We ran r2SCAN+rVV10 on Ni(NH₃)₂I₂ in Imm2 and found that its density is 3.90 g/cm³, its energy above competing phases is 14 meV/atom and its cohesive energy is 3.30 eV/atom.

We ran DFT-HSE06 on MnBr₃ in R3 and found that its theoretical least direct gap is 0.81 eV.

When vacancy-ordered double perovskite Rb₂PtCl₆ is calculated with DFT-PBEsol, the volume is 26.7 Å³ per atom. Measurements on it find a volume of 26.82 Å³/atom (diffraction).

When RbY2SbSe2 in P-3m1 is calculated with DFT-HSE06, the theoretical band gap is 0.83 eV.

We ran DFT-r2SCAN on Rh2CuIn in P4/mmm (no spin) and found that its density is 10.94 g/cm³, its cohesive energy is 4.49 eV/atom and its states at Fermi level is 0.804 per eV per atom.

We ran optB88-vdW on a freestanding sheet of Ge₂NBr in Pmn2₁ (1L) and found that its surface electron affinity is 4.43 eV.

We ran DFT-PBEsol on yuanjiangite (AuSn) (biaxial ε∥ = +3%, (112̄0) plane) and found that its lattice constant a is 4.391 Å, its lattice constant c is 5.707 Å, its density is 11.42 g/cm³, its mean distance to the nearest neighbour is 2.861 Å, its shortest distance from Au to its first shell of neighbours is 2.853 Å and its longest distance from Au to its first shell of neighbours is 2.880 Å. In experiments on unstrained AuSn (NiAs type, P63/mmc), a = 4.328 Å. In experiments on unstrained AuSn (δ, NiAs type, P63/mmc), the density is 11.74 g/cm³.

We ran MACE-MPA-0 (machine-learned potential) on Cd₃In₂GeO₈ in Cm and found that its lowest optical phonon at the zone centre (negative if imaginary) is 48.47 cm⁻¹.

We ran DFT-r2SCAN on LiSr₂(BO₃)F₂ in P4̄2₁m and found that its volume is 12.2 Å³ per atom.

When MgB2C2 in Pbcn is calculated with DFT-PBE, the density is 2.42 g/cm³, the energy above competing phases is 21 meV/atom and the cohesive energy is 6.07 eV/atom.

We ran DFT-PBEsol on hexagonal close-packed Zn (biaxial ε∥ = -1.2%, (0001) plane) and found that its resistivity times mean free path, ρλ (along c) is 7.149 10⁻¹⁶ Ω m² and its mean in-plane stress, positive in tension is -3.179 GPa.

When RuRhSb2 in P21 is calculated with DFT-r2SCAN, the density is 10.31 g/cm³, the energy above competing phases is 294 meV/atom, the cohesive energy is 4.29 eV/atom and the states at Fermi level is 0.82 per eV per atom.

When NaLiTa2O6 in R3 (-3% biaxial strain in the (10-10) plane) is calculated with DFT-PBE (remark: doubtful), the hole mass (harmonic mean over directions) is 2.518 m_e and the energy relative to the unstrained cell is 18.29 meV/atom.

We ran PET-OMAD-S (machine-learned potential) on Cu3Au-type PtCu₃ (external pressure of 1.5 GPa) and found that its longitudinal speed of sound in a polycrystal is 4.556 km/s, its transverse speed of sound in a polycrystal is 2.171 km/s and its elastic Debye temperature is 315.6 K.

When BaSrHf₂O₆ in I4̄2m is calculated with DFT-r2SCAN, the density is 7.96 g/cm³, the energy above competing phases is 14 meV/atom and the cohesive energy is 7.00 eV/atom.

When AlBNP in P3m1 (+1% [112̄0] uniaxial strain) is calculated with DFT-PBE, the hole mass (harmonic mean over directions) is 0.395 m_e, the energy relative to the unstrained cell is 1.164 meV/atom and the uniaxial stress, positive in tension is 3.286 GPa.

We ran DFT-PBEsol on CsBi2 in Fd-3m (remark: doubtful) and found that its density of states within about 0.2 eV of the Fermi level is 0.335 states/eV per atom.

When KBe₂BO₃F₂ in R32 (external pressure of 20 GPa) is calculated with DFT-PBEsol, the static dielectric constant is 5.3.

We ran rVV10 on a freestanding sheet of SnBiSbS₄ in R3m (1L) and found that its cleavage energy is 0.37 J/m².

When NaBeH3 in P212121 is calculated with DFT-r2SCAN, the magnetic moment is 0.00 μB per atom.

When InAlNSb in R3m is calculated with DFT (LDA), the volume is 21.1 Å³ per atom.

When the 4H polytype of SiC containing 10^20.5 Al atoms/cm³ and 10^20 N atoms/cm³ as dopants after growth at 1725 °C in a 10^−1 bar hydrogen ambient with anion share 0.9 is calculated with VASP (PBEsol with hybrid band edges) (remark: hydrogen from H2 or its compound with the anion, whichever gives it the lower chemical potential), the log10 of the holes per cm³ is 17.03, the acceptor level is 0.354 eV and the supersaturation is 0.437 eV.

We ran PBEsol+U on MgMnSeTe in Pmm2 (remark: not the ground state) and found that its hole mass (harmonic mean over directions) is 0.329 m_e, its shear modulus (Hill average) is 12.41 GPa, its Young's modulus (Hill average) is 34.01 GPa, its largest spin moment on one atom is 4.563 μB, its Poisson's ratio (Hill average) is 0.370 and its longitudinal speed of sound in a polycrystal is 3.851 km/s.

We ran r2SCAN+rVV10 on KCrSCl₂ in P4/mmm and found that its largest atomic moment is 2.91 μB, its magnetisation is 0.31 T, its size of the spin polarisation at Fermi level is 100 % and its lead of parallel spins over the best other order is 78 meV per magnetic atom.